Measured properties

When SnH11C6N2Cl3 (P212121, Z = 4, 293 K, diffraction) is measured, the unit cell volume is 1112 Å³, or 12.09 Å³ per atom.